Simulation summary

Formula & Space group & System & Functional & Remark & Result & expt. \\
\hline
orthorhombic B₃N₂P & Imm2 & biaxial ε∥ = +3.6%, (100) plane & MACE-MPA-0 (machine-learned potential) & doubtful: it relaxed to a cell whose proportions differ from the given one's by over 8% & softest optical mode frequency at q = 0 (negative if unstable) 303.8 cm-1 & - \\
tetragonal barium copper uranium oxide Ba₂CuUO₆ & I4/m & - & HSE06 & - & computed min. direct gap 3.16 eV; bandgap calculated with spin–orbit coupling (SOC) 3.04 eV & - \\
monoclinic rubidium neodymium tungsten oxide RbNdW₂O₈ & C2/c & T = 300 K & r²SCAN & - & lattice thermal conductivity 2.8 W/(m·K); κL (isotopically pure) 2.8 W/(m·K); lattice thermal conductivity κL for 100 nm grains 2.2 W/(m·K); thermal diffusivity α (lattice only) 1.3 mm²/s; constant-volume heat capacity 2.24 MJ/(m³ K); anharmonic phonon linewidth as a percentage of phonon frequency (weighted by heat capacity) 1.8 & - \\
Nb2NiGa3 & P63/mmc & - & r²SCAN & - & reflectance trough wavelength 740 nm; reflectance at the dip minimum 50 % & - \\
1L-ZrNI/1L-MoTeSe & - & - & r2SCAN+rVV10 & - & E_bind 16.0 meV Å⁻²; d_interlayer 3.68 Å; interface dipole energy -0.0967 eV & - \\
Ni8CuAu2 & C2/m & - & PET-OMat-S (machine-learned potential) & - & enthalpy of formation 0.06 eV per atom & - \\
monoclinic In₃AsTeSe₂ & Cm & - & r2SCAN+rVV10 and r2SCAN & signs depend on the cell's orientation & piezoelectric coefficient e11 0.29 C m⁻²; piezoelectric coefficient e12 0.13 C m⁻²; piezoelectric coefficient e13 -0.03 C m⁻²; piezoelectric coefficient e15 0.13 C m⁻²; piezoelectric coefficient e24 0.02 C m⁻²; piezoelectric coefficient e26 -0.04 C m⁻² & - \\
MgHgSe2 & Pmn21 & - & r2SCAN+rVV10 and r2SCAN & signs depend on the cell's orientation & piezoelectric coefficient e15 -0.27 C m⁻²; piezoelectric coefficient e24 0.31 C m⁻²; piezoelectric coefficient e31 -0.33 C m⁻²; piezoelectric coefficient e32 0.30 C m⁻²; piezoelectric coefficient e33 0.13 C m⁻² & - \\
tetragonal Fe-Ir-Pd compound Fe₃Ir₂Pd & P4/mmm & - & r²SCAN & - & DOS at the Fermi level (SOC included) 0.61 per eV per atom & - \\
monoclinic lanthanum copper magnesium selenide LaCuMgSe₃ & P2₁/m & (100)-oriented surface, terminated by Se over Mg & r²SCAN & - & mean of the two principal surface stresses (tension positive) 0.1 N/m & - \\
rhombohedral Ba₃NaSbS₆ & R-3c & - & r2SCAN+rVV10 & - & magnitude of the Ba quadrupole coupling constant 44.5 MHz; maximum barium nuclear quadrupole resonance (NQR) frequency 22.3 MHz; zz component of the Sb electric-field-gradient tensor in its principal axis system -0.34 ×10²¹ V/m²; (Vxx − Vyy)/Vzz at the Sb site 0.00; magnitude of the Sb quadrupole coupling constant 4.43 MHz; maximum antimony nuclear quadrupole resonance (NQR) frequency 1.33 MHz & - \\
SnSi5C6 & P-4m2 & - & PBEsol & - & softest optical mode frequency at q = 0 (negative if unstable) 126.5 cm-1 & - \\
β1-AlCu₃ & - & - & r²SCAN & - & shear modulus 43 GPa & - \\
NdZn(100)/Zr₃GeO₈(001) stack & - & - & r2SCAN+rVV10 & this method failed a lab check: work of separation & interfacial work of separation 2.80 J/m² & - \\
rhombohedral yttrium magnesium chromium sulfide YMg₂Cr₃S₈ & R-3m & T = 600 K & r²SCAN & - & 50% thermal conductivity accumulation frequency 54 cm-1; 90% thermal conductivity accumulation frequency 171 cm-1 & - \\
Y2ScAlC & P4/mmm & - & r²SCAN & - & ε″ (interband, 0.5 eV) 25; ε″ (interband, 0.75 eV) 19; ε″ (interband, 1 eV) 16; ε″ (interband, 1.25 eV) 14; ε″ (interband, 1.5 eV) 13; ε″ (interband, 2 eV) 20 & - \\
monoclinic scandium sulfide Sc₆S₅ & C2/m & - & r²SCAN & - & room-temperature resistivity 64.0 micro-ohm cm & - \\
tetragonal Mg-La-In compound Mg₂La₃In & P4/mmm & (110)-oriented surface, slab thickness = 8.3 Å & r²SCAN & - & computed band gap 0.00 eV & - \\
PuH2 & Fm-3m & - & r²SCAN & - & magnetic moment per atom 0.00 μB/atom & - \\
rhombohedral lanthanum uranium oxide La₆UO₁₂ & R-3 & +1.5% (0001) biaxial strain, out-of-plane dimension fixed & PBEsol & - & softest optical mode frequency at q = 0 (negative if unstable) 83.34 cm-1; mean clamped-ion dielectric constant 4.654; n_avg (long-wavelength limit, mean over directions) 2.157; Δn (ne − no) -0.054 & - \\
tetragonal strontium magnesium copper germanide SrMgCuGe₂ & I-4m2 & - & r²SCAN & - & magnitude of the Mg quadrupole coupling constant 3.72 MHz; maximum magnesium nuclear quadrupole resonance (NQR) frequency 1.12 MHz; zz component of the Cu electric-field-gradient tensor in its principal axis system -0.91 ×10²¹ V/m²; (Vxx − Vyy)/Vzz at the Cu site 0.00; magnitude of the Cu quadrupole coupling constant 4.83 MHz; maximum copper nuclear quadrupole resonance (NQR) frequency 2.41 MHz & - \\
inverse Heusler CoFe₂Si & - & - & r2SCAN+D3 & - & magnetic moment per atom 1.29 μB/atom & saturation moment per atom 1.248 μB (inverse Heusler Xa (Hg2CuTi type)) \\
orthorhombic Ti-Pd-In compound TiPd₃In₂ & Cmmm & - & r²SCAN & - & ε″ (interband, 0.5 eV) 79; ε″ (interband, 0.75 eV) 41; ε″ (interband, 1 eV) 30; ε″ (interband, 1.25 eV) 28; ε″ (interband, 1.5 eV) 23; ε″ (interband, 2 eV) 20 & - \\
orthorhombic cesium uranium titanium telluride CsUTiTe₅ & Pmma & biaxial ε∥ = +1.6%, (001) plane & HSE06 & - & computed band gap 0.00 eV & - \\
orthorhombic Pd-Cu-Au compound PdCu₄Au₃ & Pmma & - & r²SCAN & - & unscreened Drude plasma frequency ħω_p 6.97 eV; minimum Drude plasma frequency over polarization directions 6.27 eV; −ε1/ε2 at 633 nm 0.84; solar energy absorption of an opaque layer 27 %; T_vis of a 10 nm film 33 %; hyperbolic bandwidth 0.00 eV & - \\
wurtzite GaN & P63mc & As on N's site next to interstitial F & HSE06 & As_N–F_i can rearrange into a lower defect & metastable (0/-1) acceptor level above the valence band 1.42 eV; metastable (0/-1) acceptor level below the conduction band 1.78 eV & - \\
trigonal TiTaSiC₃ & P3m1 & - & PBEsol & - & softest optical mode frequency at q = 0 (negative if unstable) 79.28 cm-1 & - \\
tetragonal iron cobalt phosphide Fe₂CoP & I-4 & - & r2SCAN + SOC & - & MCA constant -0.39 MJ/m³; magnetocrystalline energy -0.036 meV per magnetic atom; magnetization due to electron spin 1.58 T & - \\
trigonal DyFe₃B₄O₁₂ & P3₁21 & - & r2SCAN+U & - & bulk modulus B 166 GPa & - \\
tetragonal Ru-Ir-Cu compound RuIr₂Cu & P4/mmm & - & PET-OMat-S (machine-learned potential) & - & softest optical mode frequency at q = 0 (negative if unstable) 107.7 cm-1 & - \\
cubic tin chloride SnCl₂ & Fm-3m & - & LAK & doubtful: it includes the strain energy of another functional's geometry & energy per atom referenced to the Pnma structure 67.97 meV/atom & - \\
K2N3 & Fdd2 & - & r2SCAN+rVV10 & - & reflectance trough wavelength 560 nm; reflectance at the dip minimum 25 % & - \\